* zinc blende BN, silicon substituting for boron next to carbon substituting for boron: HSE06 binding energy of the complex (positive means attraction) for (C$_\text{B}$-Si$_\text{B}$)$^{••}$ from C$_\text{B}^{•}$ + Si$_\text{B}^{•}$ -0.82 eV, binding energy of the complex (positive means attraction) for (C$_\text{B}$-Si$_\text{B}$)$^{×}$ from C$_\text{B}$′ + Si$_\text{B}^{•}$ 1.95 eV
* Pd$_2$AgSi$_4$ [#166]: r2SCAN V/N 16.6 Å³ per atom
* CeNi4B [P6/mmm]: r2SCAN bulk modulus K 169 GPa
* NiSe$_2$O$_7$ [#4]: r²SCAN+U+rVV10 max. atomic moment 1.72 μ_B, magnetization 0.00 T, min(E$_{non}$-FM) − E$_{FM}$ -7 meV per magnetic atom
* TiIrZn$_3$ [#11]: r2SCAN plasma frequency ω$_p$ 3.67 eV, rms band velocity at the Fermi level 4.79 ×10⁵ m/s, ρλ 18.7 ×10⁻¹⁶ Ω m², minimum plasma frequency 3.52 eV, largest principal plasma frequency 3.81 eV, electrical resistivity times electron mean free path (ρ·λ) for transport along the best axis 16.4 ×10⁻¹⁶ Ω m²
* InAl$_2$BN$_4$ [#111], at 5 GPa: PBEsol softest optical mode frequency at q = 0 (negative if unstable) 207.2 cm^-1, average κ$_L$ at 300 K 58.35 W/m·K, 300 K lattice thermal conductivity (LTC) transverse to the c axis 61.41 W/m·K, c-axis component of the lattice thermal conductivity tensor at 300 K 52.22 W/m·K, isotopically pure lattice thermal conductivity κ$_{pure}$ at 300 K, averaged over x, y and z 58.95 W/m·K
* SiO$_2$ [#62]: MS-B86bl V/N 8.6 Å³ per atom [experiment: SiO2 (P3221): volume = 12.58 Å³/atom (298 K, diffraction)]
* wakefieldite (YVO$_4$), on the r2SCAN structure: an optimally tuned hybrid with spin-orbit coupling calculated minimum direct band gap 5.17 eV [experiment: band gap = 3.8 eV (zircon, single crystal, optical absorption and reflectance)]
* Sc$_4$C$_3$ [#220], +1.5% biaxial strain in the (001) plane: MS2 calculated E$_g$ 0.60 eV
* MgRhSb [#216]: HSE06 softest optical mode frequency at q = 0 (negative if unstable) 169.5 cm^-1
* Ca$_4$GeS$_5$ [#79]: PET-MAD-S 1.6 (machine-learned potential) softest optical mode frequency at q = 0 (negative if unstable) 63.50 cm^-1
* TaI$_2$Br$_2$ [#71]: r²SCAN+rVV10 5d orbital population per Ta atom (occupied states) 3.7, 5p orbital population per I atom (occupied states) 5.1, barycentre of the filled part of the I 5p band referenced to the valence band edge E$_v$ -2.48 eV, 4p orbital population per Br atom (occupied states) 5.3, barycentre of the filled part of the Br 4p band referenced to the valence band edge E$_v$ -2.61 eV